When a (210)-oriented surface of orthorhombic lithium dihydrogen phosphite (Pna21) (outermost layer LiH3O2, subsurface O) is calculated with r2SCAN, the outer atoms move out from slab middle (O) is -0.18 Å and the outer atoms move out from slab middle (Li) is -0.29 Å.
When tetragonal Sn4SeS4 (I4/m) is calculated with HSE06 (remark: doubtful: it includes the strain energy of another functional's geometry), the formation energy is -0.30 eV/atom.
We ran r2SCAN on hexagonal BaGa(BO3)F2 (P-62c) and found that its bulk modulus is 78 GPa.
We ran HSE06, on the structure from r2SCAN, of the electrons alone, at long wavelengths on monoclinic AgZn(SeO4)2 (C2/m) and found that its birefringence is 0.259 and its refractive index is 1.937.
We ran HSE06+SOC on free carriers (electrons) in tetragonal SrAl4Sb2O12 (I4/m) and found that its Seebeck coefficient at 900 K (doping 1e+18 per cm³) is -528 μV/K, its Seebeck coefficient at 900 K (doping 1e+19 per cm³) is -332 μV/K and its Seebeck coefficient at 900 K (doping 1e+20 per cm³) is -151 μV/K.
We ran r2SCAN on antifluorite potassium hexabromoosmate (-2% uniaxial strain along [111]) and found that its volume is 30.5 Å³/atom. When unstrained K2OsBr6 (Fm-3m) is measured, the volume is 30.35 Å³/atom (diffraction).
We ran HISS on tetragonal MgCo4Ge6 (I-42m) and found that its computed band gap is 0.00 eV.
We ran PET-OMat-S (machine-learned potential) on tetragonal FeIr3 (P4/mmm) (+0.75% biaxial strain in the (001) plane) and found that its highest zone-centre vibration of the computed cell is 223.5 cm⁻¹, its energy relative to the unstrained cell is 1.868 meV/atom and its mean in-plane stress, positive in tension is 2.859 GPa.